Simulation summary

## A15 trivanadium silicide
PBE results
V/N: 13 Å³/atom
experiment: volume = 13.03 Å³/atom (diffraction)

## MnTcO3 [No. 62]
PBEsol+DMFT at 600 K, paramagnetic results
largest DMFT instantaneous on-site magnetic moment (z component): 4.85 Bohr magnetons
largest screened local moment along one axis from paramagnetic DMFT: 4.8 Bohr magnetons
calculated energy gap of the paramagnetic state from dynamical mean-field theory: 1.3 eV

## Be3MgO4 [Pm]
LDA results
lowest zone-center optical phonon frequency (negative if imaginary): 213.4 cm^-1

## rock salt sodium hydride
PBE results
remark: without LO-TO splitting
ω_max(Γ): 494 cm^-1
experiment: highest zone-centre phonon = 500.3 cm⁻¹ (powder, zone-centre TO phonon)